Calculated properties

Fe2PdBr8 (C2/m, no. 12) was studied in r2SCAN+U+rVV10, where its E_hull equals 67 meV per atom and its crystallographic density Dx equals 4.22 g/cm³.
Within rVV10, Nb2Se (P4/nmm, no. 129) is found to have a softest optical mode frequency at q = 0 (negative if unstable) of 50.89 cm^-1.
Ba2ZnTeO6 (R-3m) was studied in DFT-HSE06, where its calculated VBM–CBM gap equals 3.84 eV. Experiment gives it a band gap of 3.52 eV (12-layer polytype, powder, UV-visible absorption).
Within DFT-r2SCAN, YCoZn (C2/m) is found to have a Fermi-level density of states of 0.57 per eV per atom.
Within DFT-r2SCAN, Cu3TiTe2S2 (Cmm2, no. 35) is found to have an average Cu Bader charge of 0.34 e, an average Ti Bader charge of 1.56 e, an average Te Bader charge of -0.40 e and an average S Bader charge of -0.88 e.
Cs2MnSnCl6 (Fm-3m) was studied in r2SCAN+U+rVV10, where its conduction-band density-of-states effective mass equals 1.3 m_0, its Nc at 300 K equals 3.7e+19 cm^-3, its E(next same-spin CB) − E(lowest CB) equals 0.35 eV, its hole mass equals 1.2 m_0, its mdh* equals 2.3 m_0 and its valence band effective density of states Nv at 300 K equals 8.7e+19 cm^-3.
BiGaAl2Se6 (C2/c, no. 15) was studied in r2SCAN and r2SCAN+rVV10, where its wavenumber of the highest-lying longitudinal polar phonon equals 444 cm^-1.
Fr3NaBrCl3 (Amm2, no. 38) was studied in DFT-r2SCAN, where its formation energy from the elements equals -2.03 eV/atom.
Within DFT-r2SCAN, Pd3Ga2Al8 (Cmmm, no. 65) is found to have an imaginary part of the interband dielectric function at 3 eV of 18 and an imaginary part of the interband dielectric function at 5 eV of 5.8.
C10H16B2Cl6P2 (Cmc21) was studied in r2SCAN+rVV10 shifted to the HSE06 gap, where its zero-frequency electronic refractive index equals 1.71, its ε∞ equals 2.91, its n(589 nm) equals 1.73, its Δn (long-wavelength limit) equals 0.051, its 589 nm birefringence equals 0.057 and its V-number equals 35.
TiSi2(010) (Fddd) covered by ScPd3(111) (Pm-3m) was studied in r2SCAN+rVV10, where its interfacial work of separation equals 3.47 J/m2, its shortest interatomic distance across the interface equals 2.31 Å and its contact potential difference equals 0.154 eV.
Within PET-OMAD-S (machine-learned potential), BAlN2 (R3m, no. 160) is found to have a B0 of 253 GPa.
B3 beryllium sulphide ((001) plane strained biaxially by -1%) was studied in DFT-r2SCAN, where its V/N equals 14.3 Å³/atom.
Within DFT-r2SCAN, Cs3U2O6(PO4) (C2/c, no. 15) is found to have a n(P 3p) per atom summed over filled states of 1.0, a centre of gravity of the occupied P 3p states with respect to the top of the valence band of -5.03 eV, a n(O 2p) per atom summed over filled states of 4.7 and a centre of gravity of the occupied O 2p states with respect to the top of the valence band of -2.22 eV.
Within DFT-r2SCAN, K2VO(SeO4)2 (Cc, no. 9) (remark: the magnetic order is undecided) is found to have a maximum on-site magnetic moment of 0.72 μ_B, a Js of 0.06 T and an energy of the lowest non-ferromagnetic order relative to the ferromagnetic state of 0.0 meV per magnetic atom.
Within DFT-r2SCAN, Ca2ZnWN4 (Pmn21) (remark: signs depend on the cell's orientation) is found to have a Pockels coefficient r33 of 1.98 pm/V, a Pockels coefficient r23 of -1.00 pm/V, a Pockels coefficient r42 of -0.61 pm/V, a Pockels coefficient r13 of -0.49 pm/V and a Pockels coefficient r51 of -0.44 pm/V.